## Cu3Ag (C2/m)
DFT-r2SCAN results
interband ε2 (0.5 eV): 50
interband ε2 (0.75 eV): 19
interband ε2 (1 eV): 7.2
interband ε2 (1.25 eV): 4.1
interband ε2 (1.5 eV): 2.8
interband ε2 (2 eV): 6.9

## cubic CrNi4Se8 (F-43m)
PET-OMat-S (machine-learned potential) results
remark: not the ground state
lowest optical phonon at the zone centre (negative if imaginary): 63.50 cm⁻¹

## monoclinic Cd2K3O6Pu (C2/m)
DFT-r2SCAN results
hole mass (along b): 5.2 m_e
hole mass (at 13° from [10−1]): 12 m_e
hole mass (at 8° from [101]): 25 m_e

## monoclinic AuPdPt3 (C2/m)
DFT-r2SCAN results
electrons per atom (filled shells, Pd 4d): 9.3
band centre from the Fermi level (filled shells, Pd 4d): -2.67 eV
electrons per atom (filled shells, Pt 5d): 9.0
band centre from the Fermi level (filled shells, Pt 5d): -3.07 eV
electrons per atom (filled shells, Au 5d): 9.7
band centre from the Fermi level (filled shells, Au 5d): -4.30 eV

## CdS(110) [F-43m] on top of Ba3P4(110) [Fdd2]
r2SCAN+rVV10 results
work of separation: 0.672 J/m²
shortest distance across: 2.50 Å
interface dipole: 1.38 eV

## monoclinic K3PO4·7H2O (P2_1)
DFT-r2SCAN results
volume: 10.0 Å³/atom
measured: volume = 10.09 Å³/atom (100 K, diffraction)

## Al2TeSe4 (I4/m), +1% biaxial strain in the (001) plane
DFT-PBEsol results
lowest optical phonon at the zone centre (negative if imaginary): 91.91 cm⁻¹
mean lattice thermal conductivity at 300 K: 4.099 W/(m K)
lattice thermal conductivity across the c axis at 300 K: 3.505 W/(m K)
lattice thermal conductivity along the c axis at 300 K: 5.288 W/(m K)
mean lattice thermal conductivity at 300 K with a single isotope of each element: 4.205 W/(m K)

## CrSbSe3 (Pnma), (001) surface, ending in Se over Sb, from the bulk band edges
DFT-HSE06 results
surface electron affinity: 4.16 eV

## (100)-oriented tetragonal CdLi6Mg2Si3Te12 surface (I-4)
DFT-r2SCAN results
surface energy: 0.35 J/m2

## tetragonal CdCl3Cs2I (I4mm)
DFT-r2SCAN results
static dielectric constant: 7.8

## rhombohedral SSc2Se (R3m)
Boltzmann transport at a constant relaxation time (r2SCAN's bands fitted to HSE06's, with spin-orbit coupling) results
Seebeck coefficient without doping at 300 K: -45 μV/K
conductivity mass with 10²⁰ electrons per cm³ at 300 K: 0.28 mₑ
Seebeck coefficient with 10²⁰ electrons per cm³ at 300 K from the bands alone: -50 μV/K
conductivity mass with 10²⁰ holes per cm³ at 300 K: 0.43 mₑ
Seebeck coefficient with 10²⁰ holes per cm³ at 300 K from the bands alone: -28 μV/K
complexity factor with 10²⁰ electrons per cm³ at 300 K: 7.5

## LaAlGe (I41md), electrons
r2SCAN + SOC results
remark: The undoped crystal's own electrons and holes change the coefficient by 10 μV/K or more up to 10²⁰ per cm³ at 300 K, up to 10²¹ at 600 K and up to 10²¹ at 900 K, and the second set's often at heavier doping and lower temperature too. Those values, of which some even have their sign reversed, hang on the overlap, and on giving electrons and holes the same relaxation time. r2SCAN can close a real gap. HSE06 gives these bands no gap
Seebeck coefficient at 600 K (doping 1e+18 per cm³): 1 μV/K
Seebeck coefficient at 600 K (doping 1e+19 per cm³): -1 μV/K
Seebeck coefficient at 600 K (doping 1e+20 per cm³): -18 μV/K
Seebeck coefficient at 600 K (doping 1e+21 per cm³): -73 μV/K

## LaSbAs2 (Cm)
r2SCAN+rVV10 results
states at the Fermi level: 0.014 per eV per atom

## RbAcSn2Cl8 (P-1), 119Sn Mössbauer spectrum
r2SCAN+rVV10 results
isomer shift against CaSnO3 or SnO2 (Sn): 3.69 mm/s
quadrupole splitting (Sn): 1.39 mm/s
field gradient Vzz (Sn): -16.7 ×10²¹ V/m²
field gradient's asymmetry (Sn): 0.02

## orthorhombic MgSiSr (Pnma), aluminum-on-magnesium substitution, in the growth that favours it most
r2SCAN with HSE06 band edges results
formation energy with Fermi level at valence band top (charge +1): 0.16 eV
formation energy with Fermi level at valence band top (charge 0): 0.50 eV

## trigonal Ni2Sc3 (P-3m1)
DFT-r2SCAN results
states at the Fermi level per eV per atom of its element (Sc 3d): 0.47
states at the Fermi level per eV per atom of its element (Ni 3d): 0.17

## tetragonal Ag2AlCuS4 (I-4)
DFT-r2SCAN results
quadrupole coupling size (Al): 0.579 MHz
highest NQR line (Al): 0.174 MHz
field gradient Vzz (S): -0.92 ×10²¹ V/m²
field gradient's asymmetry (S): 0.22
quadrupole coupling size (S): 1.54 MHz
highest NQR line (S): 0.775 MHz

## cubic AlFeMnPt (F-43m)
DFT-r2SCAN results
formation energy: -0.51 eV/atom

## triclinic C16H16O3 (P-1)
r2SCAN+rVV10 results
energy above hull: 347 meV/atom
cohesive energy: 4.86 eV/atom
density: 1.35 g/cm³

## cubic O8SnZr3 (P-43m)
DFT-r2SCAN results
formation energy: -3.23 eV/atom

## monoclinic GeSb2Zn (P2_1/m)
r2SCAN+rVV10 results
calculated band gap: 0.00 eV

## tetragonal HfMg2Sc5 (I4/mmm)
DFT-r2SCAN results
bulk modulus: 57 GPa

## orthorhombic F2OSn (Pca2_1)
r2SCAN+rVV10 results
calculated least direct gap with spin-orbit coupling: 3.00 eV

## CaTa4O11 (P6322)
DFT-r2SCAN results
thermal pressure at 300 K (a): 3.0 MPa/K
thermal pressure at 300 K (b): 3.0 MPa/K
thermal pressure at 300 K (c): 1.0 MPa/K